First-principles data

Q: What does G₀W₀@r2SCAN (with r2SCAN's spin-orbit coupling added) give for MgZnS2 (space group I-42d)?
A: The theoretical smallest direct gap from G0W0 with spin-orbit coupling is 4.53 eV and the theoretical difference between the direct and fundamental band gaps (G0W0+SOC) is 0.00 eV.

Q: What does DFT-PBE give for ScAg2 (space group I4/mmm)?
A: The average volume per atom is 19.0 Å³/atom.

Experimentally, NaCl (Fm-3m) at ambient pressure has a shear modulus of 14.7 GPa (295 K, Voigt-Reuss-Hill average of measured elastic constants), a C11 of 48.7 GPa (single crystal, 300 K) and a Poisson's ratio of 0.25 (298 K). Experimentally, NaCl (cubic, Fm-3m) at ambient pressure has a C12 of 12.4 GPa (single crystal). Experimentally, NaCl (halite, Fm-3m) at ambient pressure has a C44 of 12.8 GPa (single crystal, 298 K). Experimentally, NaCl (rock salt, Fm-3m) at ambient pressure has a Young's modulus of 40 GPa.
Q: What does PET-OMAD-S (machine-learned potential) give for rock-salt NaCl (under 6 GPa)?
A: The Hill-averaged shear modulus GH is 22.18 GPa, the Hill-averaged Young's modulus is 58.32 GPa, the C11 is 116.7 GPa, the C12 is 20.30 GPa, the C44 is 12.39 GPa and the Poisson's ratio (Hill) is 0.315.

In the lab, unstrained NbC (Fm-3m) shows a volume of 11.16 Å³/atom (diffraction).
Q: What does MEAM (force field) give for rock-salt NbC (space group Fm-3m) (+0.75% axial strain in the [001] direction)?
A: The average volume per atom is 11.9 Å³/atom.

Task: estimate the HSE06 with spin-orbit coupling where it matters result for SrMg5P4 (space group P-3m1) (carriers: electrons).
Answer: electron effective mass 0.46 m0

Q: What does DFT-HSE06 give for LiYS2 (space group R-3m)?
A: The theoretical bandgap energy is 2.84 eV.

In experiments on unstrained TiAg (P4/mmm), the volume is 17.17 Å³/atom (diffraction).
Q: What does PET-OMAD-S (machine-learned potential) give for B11 TiAg (space group P4/nmm) (+1.5% biaxial strain in the (001) plane)?
A: The average volume per atom is 16.7 Å³/atom.

Q: What does PET-OMat-S (machine-learned potential) give for NaMgGe (space group P4/nmm) (remark: without LO-TO splitting)?
A: The highest optical phonon frequency at Γ is 270 cm⁻¹.